* 1111-type CaFeAsF, at T = 600 K: DFT (r2SCAN) lattice thermal conductivity along the a axis 4.0 W/m-K, lattice thermal conductivity κl in the b direction 4.0 W/m-K, c-axis phonon thermal conductivity kph 1.8 W/m-K
* VIr2Zn (space group #123), -1% isotropic strain within the (001) plane: DFT (PBEsol) lowest optical phonon frequency at Γ (imaginary shown as negative) 88.22 cm⁻¹
* Ba2CaB6O12 (space group #148): hybrid DFT (HSE06) theoretical band gap 6.83 eV; vs experimental value: optical gap 6.97 eV (single crystal, UV transmission cutoff)
* TmMo2SbO9 (space group #15): DFT (r2SCAN) energy offset between the first and second valence bands 0.00 eV
* PdGa2O5 (space group P2/m): DFT (r2SCAN) theoretical minimum direct band gap 1.21 eV
* MgBr2 (space group #164), (0001) slab, top layer Br, then Mg: r²SCAN+rVV10 shift of the outer Br atoms toward the vacuum, relative to the slab midplane 0.00 Å
* Cu2In9N8 (space group #119): DFT (r2SCAN) plasma energy (minimum over polarisation directions) 0.71 eV, plasma frequency anisotropy ωp,mid/ωp,max along the principal axes 1, solar absorptance of a flat surface 70 %, T_vis (daylight, 200 nm thick film) 0.00 %, LSPR quality factor −ε′/ε″ (λ = 555 nm) 0.00, reflectivity R(λ = 555 nm) 29 %
* La2BiCuS5 (space group #62), n-type carriers: HSE06+SOC Seebeck coefficient at 300 K and a carrier concentration of 1e+18 cm⁻³ -591 μV/K, Seebeck coefficient at 300 K and a carrier concentration of 1e+19 cm⁻³ -393 μV/K, Seebeck coefficient at 300 K and a carrier concentration of 1e+20 cm⁻³ -194 μV/K, Seebeck coefficient at 300 K and a carrier concentration of 1e+21 cm⁻³ -44 μV/K
* CsBa2SnS4 (space group #63): r²SCAN+rVV10 visible light transmission (VLT) through a 10 nm film 93 %, hyperbolic bandwidth 1.34 eV, absorptive part ε2 of the interband dielectric function averaged from 800 to 2500 nm 0.00
* TbCo3B2 (space group #191): DFT (r2SCAN) average volume per atom 10.8 Å³ per atom; vs experimental value: volume 11.07 Å³/atom (diffraction)
* YAg5Te4 (space group #71): r²SCAN+rVV10 hole effective mass along the a axis 0.067 m₀, m*h,b 0.76 m₀, effective mass of holes in the c direction 1.6 m₀
* Sr2TiO(PO4)2 (space group #9), Al dopant on a Ti site (Al(Ti)): r²SCAN with HSE06 band edges (remark: further charges may be stable) emission bandwidth at 300 K for electron capture by a center of charge 0 0.84 eV
* ZrReSi (space group #189): MACE-MPA-0 (machine-learned potential) average volume per atom 16.2 Å³ per atom
* CaLa2Ta2N6 (space group #139): r²SCAN shifted to the HSE06 gap static index of refraction (electronic only) 2.98, ion-clamped dielectric constant 8.90, refractive index at 589 nm 3.16, optical birefringence (λ → ∞) 0.238, Δn(589 nm) 0.079, E_onset (direct absorption, α = 1/μm) 1.57 eV
* Ag3Au (space group #139): DFT (r2SCAN) mean atoms-in-molecules (AIM) charge on Ag 0.12 e, mean atoms-in-molecules (AIM) charge on Au -0.36 e
* Bi3AsSe3 (space group P21/m): r²SCAN+rVV10 enthalpy of formation -0.27 eV/atom
* Sr11Ca (space group P4/mmm): DFT (r2SCAN) average volume of strontium atoms by Bader partitioning 53.8 Å³, average volume of calcium atoms by Bader partitioning 79.3 Å³
* RbAg2VBr6 (space group P1): r²SCAN+U+rVV10 electron mass 8° off the [111] direction 2.9 m₀, electron mass 9° off the [1−10] direction 5.0 m₀, electron effective mass in a direction tilted 18 degrees from the perpendicular to the ab plane 10 m₀
* MoRh6Pt2 (space group #12): DFT (r2SCAN) σ_abs/V for a small spherical nanoparticle in water at λ = 400–700 nm 6.9 μm²/μm³, σ_abs/V for a small spherical nanoparticle in water at λ = 700–1350 nm 1.7 μm²/μm³
* Fr2NaAlF6 (space group #166): DFT (r2SCAN) minimum aluminum–fluorine bond distance d_min 1.82 Å, minimum sodium–fluorine bond distance d_min 2.35 Å, minimum francium–fluorine bond distance d_min 3.13 Å
* BaCu9Ge4 (space group #140), (001) slab, top layer 2 Cu, then 2 Ge: DFT (r2SCAN) work function φ 4.55 eV
* CdCl2-type MnCl2: hybrid DFT (HSE06) lattice parameter a 3.715 Å, cell length c 19.895 Å; vs experimental value: a = 3.711, c = 17.59 Å (scacchite, 298 K, X-ray diffraction)
* LiDyO2 (space group Pnma), electrons: hybrid DFT (HSE06) Seebeck coefficient at 300 K and a carrier concentration of 1e+18 cm⁻³ -512 μV/K, Seebeck coefficient at 300 K and a carrier concentration of 1e+19 cm⁻³ -320 μV/K, Seebeck coefficient at 300 K and a carrier concentration of 1e+20 cm⁻³ -157 μV/K, Seebeck coefficient at 300 K and a carrier concentration of 1e+21 cm⁻³ -46 μV/K
* BaGaSb (space group #156): r²SCAN+rVV10 average volume of barium atoms by Bader partitioning 28.9 Å³, average volume of gallium atoms by Bader partitioning 25.4 Å³, average volume of antimony atoms by Bader partitioning 41.1 Å³